Calculated properties

Compound, Space group, System, Method, Remark, Calculated bandgap energy [eV], experimental value
9R perovskite BaSiO₃, -, -, GGA-PBEsol, -, 3.62, -
TbTmAg₂O₄, P-3m1, -, HSE06 hybrid DFT, 4f levels left out, 3.73, -
Zr₃ZnGa₃Ge₂, P-62m, -, AM05, -, 0.00, -
Sn(NO₃)₄, P2₁/c, -, HSE06 hybrid DFT, -, 5.88, -
Ca₂As₃, P2/c, -, HSE06 hybrid DFT, -, 0.65, -
MnAl, Pm-3m, +0.8% biaxial strain in the (001) plane, HSE06 hybrid DFT, -, 0.00, -
InGaN₂, P3m1, -, GW (G0W0 from PBEsol), -, 1.06, "In0.5Ga0.5N (alloy, wurtzite, P63mc): band gap 1.75 eV (film, 295 K, optical absorption)"
La2Ni4Al5, Fmmm, -, r2SCAN meta-GGA, -, 0.00, -